First-principles data

Experimentally, undoped Ag1.5Cu1.5PS4 (alloy, Pmn21) has a band gap of 2.37 eV (diffuse reflectance). r2SCAN+rVV10 gives a mercury-on-copper substitution (site 2 of 3) in triclinic Ag₃Cu₃P₂S₈ (space group P1, No. 1) (1 of 6 replaced) a calculated largest energy gap near the Fermi level of 0.597 eV and a calculated occupied-unoccupied gap of 0.000 eV.

r2SCAN with hybrid band edges predicts that amorphous Al0.5La0.5O1.29N0.14 on 4H-SiC (remark: a learned potential made the glass; this method failed a lab check: barrier for electrons) has a conduction band offset (insulator minus the semiconductor) of 0.627 eV.

r2SCAN+rVV10 predicts that Cs3Tb3NpS8 (space group R-3m) has an E(VB) − E(VB−1) in the spin channel of the valence-band maximum of 0.18 eV.

TM predicts that monoclinic Cs₂HfCl₄Br₂(100) surface (space group C2/m, No. 12) (d_slab = 19.1 Å) has an E_vac − E_VBM of 6.15 eV.

HSE06 predicts that hexagonal FePdNi₆ intermetallic (space group P6̄m2, No. 187) has a largest atomic spin magnetic moment of 3.447 Bohr magnetons.

r2SCAN gives a LaGe/Si(110) Schottky junction a specific interfacial energy of 0.406 J/m².

DD-RSH-CAM with spin-orbit coupling predicts that trigonal ordered Mg₀.₂Zn₀.₈S (space group P3m1, No. 156) has a calculated excess of the smallest direct bandgap over the fundamental bandgap at the DD-RSH-CAM level of 0.00 eV.

r2SCAN gives the 193Ir Mössbauer spectrum of MgIrGa (space group I4mm) an Ir isomer shift relative to Ir metal of -0.61 mm/s.